Calculated properties

## Ta₃B₂ (P4/mbm)
PET-OMAD-S (machine-learned potential) results
lowest zone-centre optic mode frequency (negative when imaginary): 142.8 cm^-1
mean linear thermal expansivity at room temperature: 5.830 ppm/K
macroscopic Grüneisen parameter at room temperature: 1.590
constant-pressure heat capacity at room temperature: 102.30 J/(mol K)
entropy (298.15 K): 113.95 J/(mol K)

## SrPdFeP₂ (F222)
PBEsol+DMFT results
electronic specific-heat coefficient γ: 48.940 mJ/(mol K²)

## lead hafnate (PbHfO3) (P2₁/m)
DFT-r2SCAN results
lowest zone-centre optic mode frequency (negative when imaginary): 58.03 cm^-1
mean linear thermal expansivity at room temperature: 8.736 ppm/K
macroscopic Grüneisen parameter at room temperature: 0.997
constant-pressure heat capacity at room temperature: 101.25 J/(mol K)
entropy (298.15 K): 120.40 J/(mol K)

## Y₃Pt₂Ni₃ (P6̄2m), lattice fixed to that of Y₃Pt₂Au₃
PBEsol+DMFT results
electronic specific-heat coefficient γ: 41.360 mJ/(mol K²)

## Sr2Cu4InGa3 (P-4m2)
DFT-r2SCAN results
hull distance: 67 meV atom⁻¹
cohesion energy: 3.31 eV per atom
electronic density of states at the Fermi level N(EF): 0.45 per eV per atom
band-structure Sommerfeld coefficient γ_band: 10.7 mJ/(mol K²)
ρ_calc: 6.39 g/cm³

## RbBa₂TeO₆ (P2₁/c)
DFT-r2SCAN results
hull distance: 89 meV atom⁻¹
cohesion energy: 4.45 eV per atom
electronic density of states at the Fermi level N(EF): 0.29 per eV per atom
band-structure Sommerfeld coefficient γ_band: 6.7 mJ/(mol K²)
ρ_calc: 5.45 g/cm³
energy of formation including the spin-orbit interaction: -2.029 eV per atom

## CdZnSe₂ (Cm)
r2SCAN+rVV10 results
heat capacity at 50 K and constant volume: 38.4 J/(mol K)
heat capacity at 100 K and constant volume: 70.4 J/(mol K)
heat capacity at 200 K and constant volume: 90.4 J/(mol K)
heat capacity at 298 K and constant volume: 95.2 J/(mol K)
heat capacity at 600 K and constant volume: 98.8 J/(mol K)
heat capacity at 1000 K and constant volume: 99.2 J/(mol K)

## DyZnIn (P6₃/mmc)
DFT-r2SCAN results
hull distance: 0.0 meV atom⁻¹
electronic density of states at the Fermi level N(EF): 0.57 per eV per atom
band-structure Sommerfeld coefficient γ_band: 4.05 mJ/(mol K²)
ρ_calc: 8.49 g/cm³

## A15 Mo3Al (Pm-3n)
PET-OMAD-S (machine-learned potential) results
mean linear thermal expansivity at room temperature: 6.047 ppm/K
macroscopic Grüneisen parameter at room temperature: 1.654
constant-pressure heat capacity at room temperature: 90.12 J/(mol K)
entropy (298.15 K): 99.56 J/(mol K)
measured: linear thermal expansion coefficient 7.7 10⁻⁶/K

## Ca₂AuGa₃ (Pmm2)
DFT-r2SCAN results
hull distance: 24 meV atom⁻¹
cohesion energy: 3.35 eV per atom
electronic density of states at the Fermi level N(EF): 0.37 per eV per atom
band-structure Sommerfeld coefficient γ_band: 5.22 mJ/(mol K²)
ρ_calc: 6.15 g/cm³
energy of formation including the spin-orbit interaction: -0.674 eV per atom

## AlB2-type MnB2 (P6/mmm)
DFT-r2SCAN results
volume V at room temperature: 7.99 Å³/atom
density ρ at room temperature: 5.30 g/cm³
bulk modulus without zero-point or thermal effects: 184 GPa
incompressibility at 0 K: 177 GPa
incompressibility at room temperature: 174 GPa
isobaric heat capacity at room temperature: 48.9 J/(mol K)
measured: volume 7.92 Å³/atom (diffraction), density 5.37 g/cm³ (X-ray density), bulk modulus 169.9 GPa (powder, X-ray diffraction in a diamond anvil cell), heat capacity 53.6 J/(mol K) (hexagonal, 298.15 K)

## Au2Zn (Cmcm)
DFT-r2SCAN results
hull distance: 11 meV atom⁻¹
cohesion energy: 2.94 eV per atom
electronic density of states at the Fermi level N(EF): 0.23 per eV per atom
band-structure Sommerfeld coefficient γ_band: 1.62 mJ/(mol K²)
ρ_calc: 15.57 g/cm³
energy of formation including the spin-orbit interaction: -0.176 eV per atom